First-principles data

* tetragonal NaCaPdH4 [#107]: r2SCAN total magnetic moment per atom 0.00 μB/atom
* HfSTe, atomically thin sheet: optB86b-vdW electron work function 4.86 eV
* tetragonal Ti2Cd [#139]: LAK (remark: doubtful: it includes the strain energy of another functional's geometry) enthalpy of formation 0.02 eV/atom
* OsAsTe [P21/c]: r2SCAN D_calc 10.82 g/cm³, energy relative to competing phases -60 meV atom⁻¹, atomization energy per atom 4.69 eV/atom [experimental value: density 10.99 g/cm³ (arsenopyrite type, 298 K, X-ray density)]
* zinc-blende cadmium sulfide [#216]: AM05 cell volume per atom 25.3 Å3/atom [experimental value: volume 24.81 Å³/atom (diffraction)]
* orthorhombic BaSnS3 [#62], start: r²SCAN: GW (G₀W₀@r²SCAN) calculated VBM–CBM gap 1.97 eV
* TaH [P4/nmm]: r2SCAN D_calc 14.78 g/cm³, energy relative to competing phases 19 meV atom⁻¹, Fermi-level density of states 0.14 per eV per atom [experimental value: TaH (phase not stated): density 15.1 g/cm³ (given as specific gravity)]
* rhombohedral Li3BiTe3 [#148]: r²SCAN+rVV10 D_calc 5.07 g/cm³, energy relative to competing phases 69 meV atom⁻¹, atomization energy per atom 2.92 eV/atom
* tetragonal CoRh2Ir2 [#129]: r2SCAN cell volume per atom 13.4 Å3/atom
* rhombohedral thallium oxychloride [#166]: r2SCAN cell volume per atom 19.6 Å3/atom
* rhombohedral K3AuPo2 [#167]: r²SCAN+rVV10 static k value 7.9
* monoclinic Pt2O3F2 [#12]: r2SCAN cell volume per atom 11.8 Å3/atom
* rhombohedral K3Cu3As2 [#166]: HSE06 total magnetic moment per atom 0.00 μB/atom
* tetragonal Cs4CoO4 [#114]: PBE D_calc 4.29 g/cm³, atomization energy per atom 3.44 eV/atom
* orthorhombic NaGaTeS [#46]: r²SCAN+rVV10 D_calc 4.23 g/cm³, atomization energy per atom 3.29 eV/atom
* cubic Cu4I3Br [#215]: PBEsol (remark: doubtful) static k value 8.1